tetragonal Fe₂CoAl₂ (space group I4/mmm) by r2SCAN → ρ 6.19 g cm⁻³, ΔE vs. competing phases 40 meV atom⁻¹, cohesive energy of the solid 4.56 eV per atom, density of states at the Fermi energy 0.55 per eV per atom
antifluorite Rb₂S (space group Fm-3m), -0.8% biaxial strain in the (001) plane by PBE0@PBE → computed Eg 3.77 eV
NiAs-type SnCu, at 6 GPa by r2SCAN (remark: without LO-TO splitting) → highest Γ-point phonon frequency 262 cm^-1
RuIrCuAg (space group P4mm) by PBEsol → lowest zone-center optical phonon frequency (negative if imaginary) 96.93 cm^-1, ab-plane electron-phonon resistivity at 300 K 6.770 uOhm cm, c-axis resistivity due to electron-phonon scattering at 300 K 12.60 uOhm cm, electron-phonon coupling strength λ 0.179, electron mean free path (EMFP) at 300 K 13.50 nm
orthorhombic Cs₂NaScAs₂ (space group Ibam) by PBE → ρ 3.89 g cm⁻³, ΔE vs. competing phases -77 meV atom⁻¹, cohesive energy of the solid 2.85 eV per atom
orthorhombic La₂ZnNiO₅ (space group Ima2) by r²SCAN+U → ΔHf -2.73 eV per atom
triclinic PdTeIBr (space group P-1) by r²SCAN+rVV10 → computed Eg 0.48 eV
rhombohedral TlGaGe₂Te₂ (space group R3m), two-dimensional (2D) nanosheet, 2 layers by LDA → energy of cleavage 0.18 J m-2
HfGeZrTiO8 (space group I-4) by PBEsol → orientationally averaged effective hole mass (harmonic average) 2.020 m₀
tetragonal Ru₃Al₂Si₂ (space group I4/mmm) by r2SCAN → net magnetic moment μ 0.00 μB/atom
Ge2Si (space group Imm2) by GFN1-xTB (tight binding) (remark: doubtful) → electron effective mass m* 0.29 m₀
rhombohedral Mg₂CrRuO₆ (space group R3) by r²SCAN+U → mean atomic volume 10.1 Å³/atom
Ag (space group Im-3m) by r2SCAN → mean atomic volume 17.4 Å³/atom [expt.: Ag (Fm-3m): volume 17.06 Å³/atom (diffraction)]
TiSiO4 (space group C2), +1% biaxial strain in the (010) plane by PBEsol (remark: doubtful) → electron effective mass m* 1.98 m₀
monoclinic MgO₂H₂(O₂) (space group P2₁/c) by r2SCAN → net magnetic moment μ 0.00 μB/atom
monoclinic MnCrGeO₆ (space group C2/m) by r²SCAN+U (remark: the magnetic order is undecided) → max. atomic moment 2.55 μ_B, μ_0M_s 0.00 T, energy of the lowest non-ferromagnetic order relative to the ferromagnetic state -0.5 meV per magnetic atom
tetragonal Mn₅Al₈ (space group I4/mmm) by r2SCAN → mean atomic volume 14.8 Å³/atom
cobalt pentlandite (Co₉S₈) by PBE → net magnetic moment μ 0.00 μB/atom
hexagonal KBaSb (space group P6₃/mmc) by vdW-DF3-opt2 → net magnetic moment μ 0.00 μB/atom
tetragonal KN₃, (101) slab by r²SCAN+rVV10 → specific surface energy 0.40 J m-2
tetragonal Cd₂ZnSeTe₂ (space group I-4m2) by Stillinger-Weber (force field) → lowest zone-center optical phonon frequency (negative if imaginary) 64.08 cm^-1
monoclinic NaLiSr₂H₆ (space group P2₁/c) by r2SCAN → computed minimum vertical gap between the valence and conduction bands 3.44 eV
Th3O4NH (space group P3m1) by r2SCAN → ΔHf -3.28 eV per atom
tetragonal YBiO₃ (space group P4/nmm) by r²SCAN+D4 → ρ 7.35 g cm⁻³